compound  symmetry  case  functional  theoretical E_gap [eV]  measured
Sc3Au2Al4  C2/m  -  r2SCAN  0.0  -
tetragonal CaTiO3  #140  uniaxial strain ∥ [110]: -0.75%  SOGGA11  2.3  unstrained CaTiO3 (Pnma): band gap = 3.24 eV (powder, diffuse reflectance)
Zn5Te4Se  I-4  -  HSE06  2.3  -
CaNi2(PO4)2  #148  -  HSE06  5.6  -
CaCoOSe  #186  -  HSE06  2.8  -
CoNiRh  #11  -  HSE06  0.0  -
Ba3In4O9  R32  -  GW (G0W0@r²SCAN)  3.4  -
ScVPd14  #123  -  r2SCAN  0.0  -